By experiment, one obtains for DyOBr (P4/nmm, 6 atoms per cell) a unit cell volume of 123 Å³.
Measurements on CrGa (R-3m, hexagonal axes, 78 atoms per cell, diffraction) yield a unit cell volume of 1080 Å³.
Measurements on CdH10C4N2Cl4F6 (C2/c, Z = 4, 293 K, diffraction) yield a unit cell volume of 1390 Å³.
Measurements on K2ZrGe3O10 (P212121, 64 atoms per cell, diffraction) yield a unit cell volume of 1050 Å³.
Measurements on RbVOF3 (Pbam, 24 atoms per cell, single crystal, 173 K, single-crystal X-ray diffraction) yield a unit cell volume of 389 Å³.
By experiment, one obtains for MoHC2O3Cl6 (P-1, 26 atoms per cell, 100 K, diffraction) a unit cell volume of 509 Å³.
Measurements on Ta4C3 (laitakarite type, R-3m, hexagonal axes, Z = 3) yield a unit cell volume of 252 Å³.
Measurements on HoNi4B (P6/mmm, Z = 2, 295 K, powder XRD) yield a unit cell volume of 148 Å³.